First-principles data

[r²SCAN+rVV10] Hf3Se2(001) surface (I4/mmm): γ_surf = 0.26 J/m2
[r²SCAN+U] K2MnCl6 (Fm-3m): E_form = -1.62 eV/atom
[r²SCAN+SOC] TaZnAl2 (P4/mmm), neutral tantalum-on-zinc antisite defect, 32-site supercell, all Δμ = 0 relative to the elemental phases: defect formation energy = 0.06 eV
[r²SCAN with HSE06 band edges] SrLa2S2F4 (I4/mmm), zirconium-for-lanthanum substitution (remark: further charges may be stable): PL FWHM (300 K, hole capture, initial charge 0) = 0.42 eV
[a hybrid's calculation of manganese's light (HSE06 ΔSCF on r²SCAN+U's structure, scaled to measurement)] TlMgF3 fluoroperovskite: Mn²⁺ emission energy = 2.252 eV
[r2SCAN meta-GGA] Sc8P3Te3Se (R-3m): plasma energy = 2.25 eV, rms Fermi velocity ⟨v_F²⟩^(1/2) = 3.07 ×10⁵ m/s, figure of merit ρ0λ = 32.8 ×10⁻¹⁶ Ω m², lowest plasma frequency ωp = 1.35 eV, max. plasma freq. = 2.59 eV, product of bulk resistivity and mean free path (ρ0λ) along the optimal axis = 25.6 ×10⁻¹⁶ Ω m²
[r2SCAN meta-GGA] VCo2B4 (Immm): zz component of the V electric-field-gradient tensor in its principal axis system = -1.08 ×10²¹ V/m², quadrupole asymmetry parameter for vanadium = 0.16, V NQCC (absolute value) = 1.36 MHz, max. NQR freq. (V) = 0.290 MHz, zz component of the Co electric-field-gradient tensor in its principal axis system = -1.26 ×10²¹ V/m², quadrupole asymmetry parameter for cobalt = 0.40
[r2SCAN meta-GGA] Zr4Ni (I4/mmm): shortest Zr–Ni distance = 2.78 Å, NN Zr–Zr separation = 3.16 Å
[r²SCAN+rVV10] amorphous Ge0.08Si0.36Se0.56 (remark: a learned potential made the glass; its conductivities tend to be high): Cahill-Pohl minimum thermal conductivity at room temperature = 0.35 W m⁻¹ K⁻¹, high-temperature amorphous limit of thermal conductivity (Cahill–Pohl) = 0.35 W m⁻¹ K⁻¹, longitudinal wave velocity = 2.81 km/s, transverse sound velocity = 1.58 km/s
[r2SCAN meta-GGA] La2PdSn6 (Amm2): N(EF) including spin-orbit coupling = 0.28 per eV per atom
[r²SCAN+rVV10] ZrNCl (R-3m), at 300 K: third-order force as a percentage of the second-order force for classical thermal displacements = 12, four-phonon share of heat-carrying phonon scattering in per cent = 5, tunnelling contribution as a percentage of thermal conductivity = 1
[DFT-LDA] LaYTe2F2 (P2/m): hole effective mass (harmonic mean over directions) = 0.336 m_0